Simulation summary

Within r2SCAN, NaRa2IO6 in #194 is found to have a ρ of 6.07 g/cm^3, an energy above the convex hull of competing phases of 200 meV per atom and a cohesive energy (E_coh) of 3.98 eV per atom.
Within PBEsol+DMFT at 600 K with U = 3.9 eV, Na2TcI6 in R-3 (u: 3.9, double counting: following, kelvin: 600) is found to have a smaller of the magnetic-ion shares of the valence and conduction band edge states in DMFT, taken as 0 when no gap exists or a wide band sets it of 20 %.
WRePt in #40 was studied in r2SCAN, where its net magnetization equals 0.00 μB/atom.
CaMnO3 in #221 was studied in r2SCAN+U, where its E_form equals -2.49 eV per atom. As measured, CaMnO3 (Pnma) has a formation enthalpy of -1238 kJ/mol (powder).
Within LDA, a two-dimensional (2D) nanosheet of WSSe in #164 (3 layers) (remark: doubtful: it includes the strain energy of another functional's geometry) is found to have a cleavage energy of 0.32 J/m^2.
B2NP in I-42d was studied in rVV10 (remark: doubtful: it includes the strain energy of another functional's geometry), where its E_form equals -0.43 eV per atom.
Li2MgPb3 in #164 was studied in r2SCAN with the coupling to phonons, where its linear specific heat coefficient at the r2SCAN level equals 8.88 mJ/(mol K²).
Within HSE06, NaCuC2O4 in #2 is found to have a net magnetization of 0.00 μB/atom.
Within r2SCAN, Ba2CdAs2 in #139 is found to have a calculated bandgap energy of 0.56 eV.
GaP with dopant densities of 10^17.5 cm⁻³ for Zn and 10^17.3 cm⁻³ for S after growth at 1000 °C with anion share 0.6 was studied in VASP (PBEsol), where its decimal logarithm of the hole number density per cubic centimetre equals 17.01, its decimal logarithm of the compensation charge density in cm⁻³ equals 17.3, its log10 of the solubility limit in cm⁻³ equals 20.48 and its dopant supersaturation equals -0.766 eV.
CsLiAu2S2 in #66 was studied in PBEsol, where its V/N equals 24.8 Å3/atom.
Within LDA, LuAsO4 in I41/amd is found to have a calculated bandgap energy of 3.77 eV.